{"compound": "PdAuCu", "space_group": "I4mm", "method": "PBEsol", "phonon-limited resistivity at 300 K [μΩ cm]": 2.4}
{"compound": "NbZrW", "space_group": "Imma", "method": "r2SCAN", "phonon-limited resistivity at 300 K [μΩ cm]": 42.9}
{"compound": "SrAuGe3", "space_group": "I4mm", "method": "PBEsol", "phonon-limited resistivity at 300 K [μΩ cm]": 23.4}
{"compound": "MgAl5", "space_group": "P-6m2", "method": "r2SCAN", "phonon-limited resistivity at 300 K [μΩ cm]": 4.5}
{"compound": "Ti4GaB2S", "space_group": "P-6m2", "method": "PBEsol", "phonon-limited resistivity at 300 K [μΩ cm]": 50.2}
{"compound": "Ti3TaAl2C2", "space_group": "P3m1", "method": "PBEsol + spin-orbit coupling", "phonon-limited resistivity at 300 K [μΩ cm]": 20.0}
{"compound": "Pd5AlI2", "space_group": "I4/mmm", "method": "PBEsol", "phonon-limited resistivity at 300 K [μΩ cm]": 56.7}
{"compound": "FePt4", "space_group": "I4/m", "experiment": "FePt4 (alloy, Fm-3m): resistivity 107 μΩ cm (295 K, dc four-probe)", "method": "PBEsol", "phonon-limited resistivity at 300 K [μΩ cm]": 34.0}
{"compound": "lanthanum ditelluride", "space_group": "Pma2", "method": "PBEsol + spin-orbit coupling", "phonon-limited resistivity at 300 K [μΩ cm]": 44.0}
{"compound": "Sr2CdSi", "space_group": "Amm2", "method": "PBEsol", "remark": "doubtful", "phonon-limited resistivity at 300 K [μΩ cm]": 99.5}
{"compound": "ZrPd3", "space_group": "Pm-3m", "system": "in the unit cell of TiPd3", "method": "r2SCAN", "phonon-limited resistivity at 300 K [μΩ cm]": 10.2}
{"compound": "TiVC", "space_group": "Pmn21", "method": "r2SCAN", "phonon-limited resistivity at 300 K [μΩ cm]": 32.8}